Calculated properties

[r2SCAN meta-GGA] tetragonal YCo₂SiP [No. 107]: permittivity at 633 nm (ε1) = 2.6, permittivity at 633 nm (ε2) = 11
[r2SCAN meta-GGA] LuPu2O6 [Immm]: volume = 12.5 Å³ per atom
[HISS+SOC] monoclinic WMo₂S₂Se₄ [No. 8], -1.2% [010] uniaxial strain: theoretical smallest direct gap = 1.882 eV
[r2SCAN meta-GGA] tetragonal Li₃CrO₄Cl [No. 129]: energy above hull = 15 meV/atom, cohesive energy = 4.43 eV/atom, density = 2.66 g/cm³
[r2SCAN meta-GGA] tetragonal Zn₉Ga₂Al [No. 123]: states at the Fermi level = 0.30 per eV per atom
[HSE06 hybrid DFT] monoclinic LiTlY₂Cl₈ [No. 10]: theoretical least direct gap = 4.38 eV, theoretical band gap with spin-orbit coupling = 3.99 eV, theoretical least direct gap with spin-orbit coupling = 4.36 eV
[r2SCAN meta-GGA] orthorhombic NiSi [No. 59], evaluated at temperature T = 600 K: frequency below which heat is carried (50%) = 103 cm-1, frequency below which heat is carried (90%) = 197 cm-1
[r2SCAN+D3(BJ)] trigonal Li₂ThBr₆ [No. 162]: formation energy = -2.06 eV per atom
[r2SCAN+rVV10] monoclinic Cs₂UAs₂S₆ [No. 12]: field gradient Vzz (As) = -20.0 ×10²¹ V/m², field gradient's asymmetry (As) = 0.42, quadrupole coupling size (As) = 150 MHz, highest NQR line (As) = 77.3 MHz
[r2SCAN+rVV10] tetragonal BeSO₄ [No. 82]: volume = 11.3 Å³ per atom; vs measured: volume 11.59 Å³/atom (diffraction)
[DFT (PBEsol)] monoclinic Rb₂Cd₂OSe₂ [No. 12]: volume = 26.5 Å³ per atom
[r2SCAN meta-GGA] CaMg5Cu2 [Immm]: elastic constant (C44) = 15.6 GPa, elastic constant (C55) = 34.6 GPa, elastic constant (C66) = 35.8 GPa
[r2SCAN+rVV10] monoclinic Y₅AsSe₅ [No. 12]: states at the Fermi level = 0.28 per eV per atom
[HSE06 hybrid DFT] monoclinic Mn₂CrO₅ [No. 13]: sizes of the largest moments within atomic spheres (Mn) = 3.29 μB, sizes of the largest moments within atomic spheres (Cr) = 2.43 μB
[r2SCAN + SOC] rhombohedral NaSr₃TaO₆ [No. 167], holes in the valence band: Seebeck coefficient at 900 K (doping 1e+18 per cm³) = 863 μV/K, Seebeck coefficient at 900 K (doping 1e+19 per cm³) = 664 μV/K, Seebeck coefficient at 900 K (doping 1e+20 per cm³) = 466 μV/K, Seebeck coefficient at 900 K (doping 1e+21 per cm³) = 270 μV/K
[r2SCAN meta-GGA] tetragonal La₂Rh₅InB₂ [No. 127]: elastic constant (C11) = 213 GPa, elastic constant (C12) = 129 GPa, elastic constant (C13) = 116 GPa, elastic constant (C33) = 225 GPa, elastic constant (C44) = 54.7 GPa, elastic constant (C66) = 60.0 GPa
[DFT-LDA] monoclinic SnBr₂ [No. 12], -1.5% [100] uniaxial strain: lowest optical phonon at the zone centre (negative if imaginary) = 31.40 cm⁻¹
[r2SCAN+rVV10] Rb3Ba2UTe6 [C2/m]: hole mass (along a) = 1.3 m_e, hole mass (along b) = 1.9 m_e, hole mass (normal to the ab plane) = 11 m_e
[r2SCAN meta-GGA] hexagonal CuAuGa₂O₄ [No. 187], evaluated at temperature T = 300 K: frequency below which heat is carried in 100 nm grains (50%) = 108 cm-1, frequency below which heat is carried in 100 nm grains (90%) = 276 cm-1
[SCAN] orthorhombic Ta₅Ni [No. 65] (remark: doubtful: it includes the strain energy of another functional's geometry): formation energy = -0.01 eV per atom
[HSE06 + SOC] Zn3N2 [Ia-3], holes: Seebeck coefficient at 300 K (doping 1e+18 per cm³) = 640 μV/K, Seebeck coefficient at 300 K (doping 1e+19 per cm³) = 442 μV/K, Seebeck coefficient at 300 K (doping 1e+20 per cm³) = 247 μV/K, Seebeck coefficient at 300 K (doping 1e+21 per cm³) = 83 μV/K
[r2SCAN meta-GGA] orthorhombic CdZnP₄ [No. 33], (100) facet: surface energy = 0.48 J/m²
[r2SCAN meta-GGA] monoclinic ZnGeO₃ [No. 15], evaluated at temperature T = 300 K: median free path (heat carriers) = 37 nm, median speed (heat carriers) = 3.2 km/s, median lifetime (heat carriers) = 8.3 ps
[SevenNet-l3i5 (machine-learned potential)] orthorhombic Ba₃SrAsBiO [No. 44]: transverse speed of sound in a polycrystal = 1.404 km/s, elastic Debye temperature = 142.6 K
[r2SCAN+rVV10] Er15Ga2Si14 [Immm]: highest plasma frequency = 5.24 eV, ratio of the highest to the middle plasma frequency = 2.7
[r2SCAN+rVV10] trigonal CoN₂F₂ [No. 164]: energy above hull = 69 meV/atom, cohesive energy = 4.58 eV/atom, density = 3.05 g/cm³
[r2SCAN shifted to the HSE06 gap] monoclinic Ba₂RuOF₆ [No. 9] (remark: The value of electronic_permittivity lies beyond what a crystal can have, so it's doubtful): electronic permittivity = 82.2, birefringence at long wavelengths = 13.819, birefringence at 589 nm = 1.625, onset of direct absorption at 1 per μm = 0.36 eV, theoretical onset above band gap = 0.00 eV
[r2SCAN meta-GGA] tetragonal Nb₄WSi₃ [No. 140]: electrons per atom (filled shells, Nb 4d) = 4.4, band centre from the Fermi level (filled shells, Nb 4d) = -2.57 eV, electrons per atom (filled shells, W 5d) = 5.0, band centre from the Fermi level (filled shells, W 5d) = -3.06 eV, electrons per atom (filled shells, Si 3p) = 2.8, band centre from the Fermi level (filled shells, Si 3p) = -3.87 eV
[SevenNet-l3i5 (machine-learned potential)] trigonal K₂AlF₆ [No. 164]: volume = 14.5 Å³ per atom
[DFT (PBEsol)] orthorhombic ZrTiSi₂ [No. 31]: volume = 15.9 Å³ per atom
[r2SCAN meta-GGA] CaSc2Pd3 [P4/mmm]: resistivity times mean free path along worst axis = 11.3 ×10⁻¹⁶ Ω m²
[r2SCAN+U+rVV10] monoclinic CsNaMnCl₄ [No. 11]: magnetic moment = 0.00 μB per atom